{"formula": "CdSiSb2", "sg": "I-42d, tetragonal", "case": "antisite Sb on the Cd sublattice", "xc": "r²SCAN+rVV10 with HSE06 band edges", "remark": "further charges may be stable", "trap level Et − Ev (+/2+) [eV]": 0.04, "trap depth Ec − Et (+/2+) [eV]": 0.90, "trap level Et − Ev (-/+) [eV]": 0.60, "trap depth Ec − Et (-/+) [eV]": 0.34}
{"formula": "La4MgZn3", "sg": "Pmmm", "xc": "DFT-r2SCAN", "elastic constant C11 [GPa]": 64.8, "elastic constant C12 [GPa]": 34.5, "elastic constant C13 [GPa]": 35.7, "elastic constant C22 [GPa]": 83.7, "elastic constant C23 [GPa]": 13.2, "elastic constant C33 [GPa]": 85.3}
{"formula": "B2 rubidium fluoride", "xc": "DFT-r2SCAN", "average on-site force constant of Rb [N/m]": 48, "average on-site force constant of F [N/m]": 34}
{"formula": "Hf6ON", "sg": "P-31c, trigonal", "xc": "DFT-r2SCAN", "interband contribution to ε2 at 0.5 eV": 51, "interband contribution to ε2 at 0.75 eV": 39, "interband contribution to ε2 at 1 eV": 29, "interband contribution to ε2 at 1.25 eV": 24, "interband contribution to ε2 at 1.5 eV": 22, "interband contribution to ε2 at 2 eV": 17}
{"formula": "Er2Zn(SO4)2(TeO3)2", "sg": "P-1", "xc": "DFT-r2SCAN", "principal EFG component Vzz at the S site [×10²¹ V/m²]": 1.63, "asymmetry parameter η of the S EFG tensor": 0.71, "magnitude of CQ(S) [MHz]": 2.73, "max. NQR freq. (S) [MHz]": 1.48}
{"formula": "ordered Hg0.5Zn0.5Te", "sg": "Pmn2_1, orthorhombic", "xc": "HSE06+SOC", "a-axis electrical conductivity per relaxation time σ/τ of the undoped material at 600 K [×10¹⁸ per Ω m s]": 0.0024, "a-axis electrical conductivity per relaxation time σ/τ of the undoped material at 900 K [×10¹⁸ per Ω m s]": 0.045, "undoped electrical conductivity over relaxation time along the b axis at 600 K [×10¹⁸ per Ω m s]": 0.0018, "undoped electrical conductivity over relaxation time along the b axis at 900 K [×10¹⁸ per Ω m s]": 0.035, "intrinsic σ/τ along c at 600 K [×10¹⁸ per Ω m s]": 0.0018, "intrinsic σ/τ along c at 900 K [×10¹⁸ per Ω m s]": 0.037}
{"formula": "AgNiSe2", "sg": "R-3m", "xc": "DFT-r2SCAN", "ρλ figure of merit along the worst transport axis [×10⁻¹⁶ Ω m²]": 22.8, "transport spin polarization [%]": 92}
{"formula": "2H-tungsten diselenide", "xc": "DFT-HSE06", "calculated Eg [eV]": 1.50, "experiment": "band gap 1.2 eV (2H)"}